Calculated properties

| Compound | Space group | experimental value | Theory | Result |
|---|---|---|---|---|
| V2O(PO4) | I41/amd | V2O(PO4) (C2/c): ordered moment = 1.4 μB (single crystal, for V, 4 K, single-crystal neutron diffraction); VP0.5O2.5 (alloy, C2/c): saturation moment per atom = 0.0675 μB (2 K, magnetisation) | r²SCAN+U | largest atomic moment 1.92 μB; magnetisation 0.65 T; size of the spin polarisation at Fermi level 100 %; lead of parallel spins over the best other order 13 meV per magnetic atom |
| Lu2HBr2 | R-3m | - | r²SCAN+rVV10 | largest atomic moment 0.08 μB; magnetisation 0.07 T; size of the spin polarisation at Fermi level 90 %; lead of parallel spins over the best other order 42 meV per magnetic atom |
| ScMoZn4 | F-43m | - | r²SCAN | largest atomic moment 1.75 μB; magnetisation 0.32 T; size of the spin polarisation at Fermi level 66 %; lead of parallel spins over the best other order 5 meV per magnetic atom |
| NaTlCrCl4 | Pmmm | - | r²SCAN | largest atomic moment 3.35 μB; magnetisation 0.00 T; lead of parallel spins over the best other order -14 meV per magnetic atom |